DFT results

crystal & space group & system & measured & functional & κ_L,c(300 K) from DFT (r2SCAN) + phonon BTE [W m-1 K-1] \\
\hline
Cu2CdSiSe4 & I-42m, #121 & temperature: 300 & - & r²SCAN+rVV10 & 2.92 \\
MgZrO3 & R-3, #148 & temperature: 300 & - & r2SCAN & 9.25 \\
KMgAs & P4/nmm & temperature: 300 & - & r2SCAN & 1.92 \\
Be2Si9S20 & P-42m, #111 & temperature: 300 & - & r2SCAN & 7.43 \\
CuAlTe2 & I-42d & temperature: 300 & thermal conductivity 5.6 W/(m K) (300 K, less the electrons' part) & r2SCAN & 9.71 \\
Ag2PdO3 & R3c, #161 & temperature: 300 & - & r2SCAN & 2.80 \\
Mg4TiN4 & Cmcm, #63 & temperature: 300 & - & r2SCAN & 15.30 \\
Ba4HfAs4 & P-43n, #218 & temperature: 300 & - & r2SCAN & 0.93 \\